{"compound": "TiSnBr₆", "space_group": "C2/m", "method": "r²SCAN+D3(BJ)", "volume [Å3/atom]": 30.7}
{"compound": "terbium dihydride (TbH₂)", "space_group": "Fm3̄m", "method": "r2SCAN meta-GGA", "DOS(E_F) [per eV per atom]": 0.22}
{"compound": "ordered Mg₀.₅Hg₀.₅SiP₂", "space_group": "I4̄", "system": "V_Mg defect", "method": "r²SCAN with HSE06 band edges", "remark": "further charges may be stable", "number of unpaired electrons (q = +4)": 0.00, "number of unpaired electrons (q = +3)": 1, "number of unpaired electrons (q = -1)": 1, "number of unpaired electrons (q = -2)": 0.00}
{"compound": "film of cubic InP(100) on tetragonal Sr₃Ti₂O₇(001)", "method": "r²SCAN+rVV10", "ideal work of separation (W_sep) [J m⁻²]": 0.74, "shortest film–substrate distance [Å]": 2.16, "interface dipole barrier [eV]": 2.48}
{"compound": "ordered Hg₀.₂₅Mg₀.₇₅Te₀.₂₅Se₀.₇₅", "space_group": "R3m", "method": "LAK", "remark": "doubtful", "hole effective mass (harmonic mean over directions) [m0]": 0.410}
{"compound": "Ir₄MgBa₂Ge₄", "space_group": "Cmcm", "method": "r2SCAN meta-GGA", "shear elastic modulus [GPa]": 49.6, "Young's modulus (Y) [GPa]": 130, "transverse contraction ratio": 0.31, "crystallographic density D_x [g/cm^3]": 9.80, "bulk modulus −V(∂P/∂V) [GPa]": 110, "elastic anisotropy index Aᵁ": 0.40}
{"compound": "SnGe₂O₅", "space_group": "P3̄", "method": "r²SCAN+rVV10", "crystallographic density D_x [g/cm^3]": 5.66, "formation energy with respect to competing phases [meV per atom]": 38, "cohesive energy per atom [eV/atom]": 4.99}
{"compound": "KTaO₃/KTaₓNb₁₋ₓO₃ (x = 0.75), coherently strained to (001)-oriented KTa₀.₇₅Nb₀.₂₅O₃", "method": "a dielectric-dependent hybrid + spin-orbit coupling", "valence band discontinuity ΔE_v (positive if higher in KTaO₃) [eV]": -0.054, "computed energy gap of KTaO₃ [eV]": 3.772, "computed energy gap of KTa₀.₇₅Nb₀.₂₅O₃ [eV]": 3.450}
{"compound": "ordered Sr₂MgW₀.₆Mo₀.₄O₆", "space_group": "I4/m", "method": "r2SCAN meta-GGA", "electron effective mass m* [m0]": 1.60}
{"compound": "ordered Mg₀.₂₅Hg₀.₂₅Zn₀.₅Se₀.₅S₀.₅", "space_group": "Cm", "method": "r²SCANh+SOC", "volume [Å3/atom]": 23.3}
{"compound": "GaSc₅S₄", "space_group": "I4/m", "method": "r2SCAN meta-GGA", "partial DOS of Sc 3d states at E_F per eV and Sc atom": 0.55, "partial DOS of Ga 4s states at E_F per eV and Ga atom": 0.004, "partial DOS of Ga 4p states at E_F per eV and Ga atom": 0.22, "partial DOS of S 3p states at E_F per eV and S atom": 0.053}
{"compound": "zinc oxide (ZnO)", "space_group": "R3m", "system": "-2% (101̄0) biaxial strain", "method": "Tersoff (force field)", "volume [Å3/atom]": 11.6, "expt.": "unstrained ZnO (P63mc): volume 11.80 Å³/atom (diffraction)"}
{"compound": "PtSe₄", "space_group": "P2₁/c", "system": "temperature: 300 K", "method": "r²SCAN+rVV10", "cutoff frequency for 50% of the phonon heat transport [1/cm]": 35, "cutoff frequency for 90% of the phonon heat transport [1/cm]": 102}
{"compound": "ordered In₁.₅Al₀.₅O₃", "space_group": "R3̄", "system": "electrons as charge carriers", "method": "HSE06 + spin-orbit coupling", "Seebeck coefficient at 300 K and a carrier concentration of 1e+18 cm⁻³ [μV/K]": -321, "Seebeck coefficient at 300 K and a carrier concentration of 1e+19 cm⁻³ [μV/K]": -141, "Seebeck coefficient at 300 K and a carrier concentration of 1e+20 cm⁻³ [μV/K]": -37}
{"compound": "BiSrSe₂F", "space_group": "P4/nmm", "system": "atomically thin sheet, 1L", "method": "rVV10", "energy of cleavage [J m⁻²]": 0.61}
{"compound": "Cr₂NaCs₃Br₉", "space_group": "P3̄m1", "method": "r²SCAN+U+rVV10", "electron density-of-states effective mass [m0]": 0.42, "electron effective density of states (Nc) at 300 K [cm⁻³]": 6.9e+18, "separation between the lowest conduction band and the next one of the same spin [eV]": 0.21, "energy separation to the opposite-spin conduction band minimum [eV]": 2.40, "hole effective mass m_h* [m0]": 2.3, "hole density-of-states effective mass [m0]": 4.1}